Calculated properties

1. barium hexachloroplatinate(IV) (space group C2/c), Ba-site K: r²SCAN+rVV10 with HSE06 band edges (remark: further charges may be stable) emission width at 300 K (electron capture at charge 0) 0.47 eV
2. AgBiP$_{2}$Se$_{6}$ (space group R$\bar{3}$), Se-site Cl, site 18f at 0.0 0.37 0.63: r²SCAN+rVV10 with HSE06 band edges (remark: further charges may be stable) transition level above valence band (+1/-1) 0.83 eV, transition level below conduction band (+1/-1) 1.22 eV
3. Ti$_{2}$Ni$_{3}$ (space group C2/m): MACE-MPA-0 (machine-learned potential) (remark: without LO-TO splitting) highest zone-center phonon 236 cm-1
4. MgNi$_{2}$P (space group Pnma): r2SCAN elastic constant (C11) 219 GPa, elastic constant (C12) 109 GPa, elastic constant (C13) 112 GPa, elastic constant (C22) 306 GPa, elastic constant (C23) 96.3 GPa, elastic constant (C33) 197 GPa
5. Ca2Au3Zn4Sn (space group P-4m2): r2SCAN volume 20 Å³/atom
6. Nb$_{2}$Te$_{3}$ (space group C2/m): HSE06 calculated band gap 0.0 eV
7. Sr$_{2}$SnGeSe$_{4}$ (space group P2/m): r²SCAN+rVV10 energy above hull 126 meV/atom, cohesive energy 4.04 eV/atom, density 5.10 g/cm³, formation energy with spin-orbit coupling -1.254 eV/atom
8. CuAl2-type Ta$_{2}$Ni, +3% biaxial strain in the (001) plane: PBEsol volume 16 Å³/atom [experiment: unstrained Ta2Ni (I4/mcm): volume = 15.69 Å³/atom (diffraction)]
9. TiPd4Al5 (space group P4/mmm), at 600 K: r2SCAN (remark: metallic, and in good metals electrons carry most of the heat; the lattice part leaves out scattering by electrons, so may be too high) lattice thermal conductivity (a) 2.0 W/(m K), lattice thermal conductivity (b) 2.0 W/(m K), lattice thermal conductivity (c) 1.3 W/(m K)
10. MgGaSn (space group I4mm): r2SCAN resistivity times mean free path along worst axis 9.68 ×10⁻¹⁶ Ω m²
11. Ti$_{2}$Pd$_{2}$GaSb (space group I$\bar{4}$2d): r2SCAN mean electronic permittivity 21.90
12. SiC (space group P-6m2), -3% uniaxial strain along [0001]: HSE12 calculated band gap 2.7 eV [experiment: unstrained SiC (2H, P63mc): band gap = 3.33 eV]
13. Fe$_{3}$GaC$_{2}$ (space group P6$_{3}$/mmc): GAM formation energy 0.6 eV/atom
14. BaGa$_{2}$H$_{2}$ (space group P$\bar{3}$m1), n-type carriers: HSE06 + spin-orbit coupling Seebeck coefficient at 600 K (doping 1e+18 per cm³) -27 μV/K, Seebeck coefficient at 600 K (doping 1e+19 per cm³) -30 μV/K, Seebeck coefficient at 600 K (doping 1e+20 per cm³) -54 μV/K, Seebeck coefficient at 600 K (doping 1e+21 per cm³) -43 μV/K
15. Cs$_{3}$Mn$_{3}$V$_{4}$O$_{16}$ (space group P$\bar{1}$): r²SCAN+U bulk modulus 38 GPa
16. CsAgBr2Cl (space group I4/mmm), neutral Br-on-Cl antisite, 30-atom cell, from the pure elements: MS-PBEl (remark: doubtful: it includes the strain energy of another functional's geometry) formation energy 0.3 eV